Q: What does r²SCAN give for the 99Ru Mössbauer spectrum of NaRu(PO4)2 (No. 148)?
A: The Ru isomer shift δ (vs. Ru metal) is 0.00 mm/s, the quadrupolar coupling constant at the Ru nucleus is -0.15 mm/s, the electric field gradient V_zz at Ru is -1.97 ×10²¹ V/m² and the EFG asymmetry parameter η at the Ru site is 0.38.

Task: estimate the r²SCAN result for the (110) AgCu2MnSe4 surface (No. 121) (outermost layer half a plane of Cu, subsurface Se).
Answer: surface energy σ 0.4 J/m²

Task: estimate the r²SCAN result for CsInP2O7 (cesium indium diphosphate) (No. 14).
Answer: atomic volume 15 Å³ per atom
In the lab, CsInP2O7 (P21/c) shows a volume of 15.17 Å³/atom (293 K, diffraction).

Task: estimate the LDA result for AgCdAsS4 (No. 82).
Answer: harmonic average of the effective mass of holes over crystal directions 0.879 m₀